Formula	Space group	Case	Functional	Remark	Result	expt.
SrGaSnH	P3m1	-0.8% biaxial strain in the (0001) plane	PBE+D3(BJ)	-	volume 21.5 Å^3/atom	unstrained SrGaSnH (P3m1): volume = 22.59 Å³/atom (diffraction)
wurtzite magnesium telluride	-	-	r²SCAN	-	crystallographic density Dx 3.73 g/cc; E_compound − E_competing phases -526 meV atom⁻¹; atomization energy per atom 3.05 eV/atom	density = 3.86 g/cm³ (hexagonal); MgTe (phase not stated): cohesive energy = 2.86 eV per atom (heats of formation)
tetragonal CsMn₄N₃	P4/mmm, No. 123	-	r²SCAN	-	largest atom-resolved magnetic moment 3.41 μ_B; spontaneous magnetization 0.00 T; energetic preference for ferromagnetism over the lowest-lying alternative ordering -656 meV per magnetic atom	-
alpha-titanium	P6₃/mmc, No. 194	-	GFN1-xTB (tight binding)	without LO-TO splitting	maximum zone-center phonon frequency (no LO-TO splitting) 305 1/cm	-
hexagonal-diamond germanium	P6₃/mmc, No. 194	-	Tersoff (force field)	-	volume 22.6 Å^3/atom	Ge (Fd-3m): volume = 22.64 Å³/atom (298 K, diffraction)
chalcopyrite silver gallium telluride	-	-	r2SCAN+rVV10	-	crystallographic density Dx 5.96 g/cc; E_compound − E_competing phases -25 meV atom⁻¹; atomization energy per atom 3.10 eV/atom	density = 6.05 g/cm³ (chalcopyrite, X-ray), cohesive energy = 2.81 eV per atom (mass spectrometry)
trigonal ScInGaN₃	P3m1, No. 156	-	GGA-PBEsol	-	static εr 46.7	-
tetragonal NbRuGa₂	I-4m2, No. 119	-	GGA-PBE	doubtful: it includes the strain energy of another functional's geometry	formation enthalpy -0.18 eV/atom	-
cubic Cs₄Na₅Sb₃	P-43m, No. 215	-	r2SCAN+rVV10	-	crystallographic density Dx 3.38 g/cc; E_compound − E_competing phases 177 meV atom⁻¹; atomization energy per atom 1.82 eV/atom	-
delafossite LaCuO2	R-3m	-	r²SCAN	-	crystallographic density Dx 5.38 g/cc; E_compound − E_competing phases 19 meV atom⁻¹; atomization energy per atom 5.87 eV/atom	-
orthorhombic Na₂MnF₄	Pbam, No. 55	-	r²SCAN	-	volume 12.6 Å^3/atom	-
antiperovskite Mn₃PtN	-	-	r²SCAN	-	magnetization M 0.00 Bohr magnetons per atom	-
face-centered cubic palladium	-	at 2 GPa	WC	-	mean density of states in a window of roughly ±0.2 eV centred on EF 2.112 states/eV per atom; Fermi velocity averaged over the Fermi surface 3.000 10⁵ m/s; orientationally averaged unscreened plasma frequency 7.529 eV; ρ0λ averaged over transport directions 4.059 10⁻¹⁶ Ω m²	Pd (Fm-3m) at ambient pressure: plasma energy = 5.67 eV (from infrared Drude fit, optical)
hexagonal Cs₂MgScCl₆	P-6m2, No. 187	-	r2SCAN+rVV10	-	magnetization M 0.00 Bohr magnetons per atom	-
tetragonal KNbAs₂	I-42d, No. 122	-	GGA-PBE	-	calculated direct gap Eg^dir 0.49 eV	-
cubic boron nitride	-	+0.5% (111) biaxial strain	GGA-PBEsol	-	calculated min. direct gap 8.743 eV	BN (hexagonal layered, P63/mmc): smallest direct gap = 6.36 eV (film, 300 K, photocurrent excitation spectroscopy)
orthorhombic Y₂FeC₄	Ibam, No. 72	-	r²SCAN	-	formation enthalpy -0.35 eV/atom	-
rhombohedral Sn₂TeI₂	R-3m, No. 166	-	r²SCAN	-	electronic part of the relative permittivity at the r²SCAN level 11.49	-
CuAu-ordered Ga₀.₅Al₀.₅N	P-4m2, No. 115	-	HSE	-	calculated band gap 4.18 eV	-
cubic beryllium telluride	F-43m, No. 216	-	PET-OMAD-S (machine-learned potential)	-	volume 22.1 Å^3/atom	-
ScMgGe	I4/mmm	-	r²SCAN	-	bulk modulus K 77 GPa	-
rhombohedral PbCdSe₂	R-3m, No. 166	-	GGA-PBE	-	volume 26.6 Å^3/atom	-
zinc-blende Sn₀.₅Ge₀.₅	-	(110) facet, 8.6 Å layer with hydrogen surface passivation	PBE+D3(BJ)	-	surface electron affinity (EA) 3.80 eV	-
fluorite-type lutetium dihydride	-	-	PET-OMat-S (machine-learned potential)	-	lowest optical phonon frequency at Γ (imaginary shown as negative) 979.9 1/cm	-
LiCu2Al	Fm-3m	on the lattice of LiAg2Al	LDA (VWN)	-	mean density of states in a window of roughly ±0.2 eV centred on EF 0.313 states/eV per atom; Fermi velocity averaged over the Fermi surface 10.44 10⁵ m/s	-
hexagonal cobalt(II) selenide	P6₃/mmc, No. 194	at 8 GPa	r²SCAN	-	mean density of states in a window of roughly ±0.2 eV centred on EF 0.710 states/eV per atom; Fermi velocity averaged over the Fermi surface 3.074 10⁵ m/s	-
beta-NiZn	Pm-3m, No. 221	-	GGA-PBEsol	-	formation enthalpy -0.26 eV/atom	-
rhombohedral LiSbTe₂	R-3m, No. 166	-	GGA-PBEsol	-	stiffness matrix element C33 50.19 GPa; stiffness matrix element C44 22.49 GPa; isotropic Poisson ratio (VRH) 0.244; longitudinal sound velocity vl (polycrystalline) 3.328 km s⁻¹; shear sound speed (polycrystalline) 1.938 km s⁻¹; Debye temperature (elastic) 212.4 K	-
hexagonal Hf₂Ti₂C₃S	P6₃/mmc, No. 194	-	r²SCAN	-	magnetization M 0.00 Bohr magnetons per atom	-
SnIn2Te4	-	sheet	GGA-PBEsol	-	workfunction 5.00 eV	-
rhombohedral MgCoO₂	R-3m, No. 166	double counting: following, kelvin: 600	PBEsol+DMFT at 600 K	-	relative DMFT spectral weight of the magnetic ions at the poorer gap edge (taken as 0 for no gap or a gap set by a wide band) 90 %; average long-lived magnetic moment of the Co atoms from DMFT 2.9 μ_B	-
orthorhombic LiGe₂As₃	Cmc2₁, No. 36	-	r²SCAN	-	crystallographic density Dx 4.50 g/cc; atomization energy per atom 3.19 eV/atom	-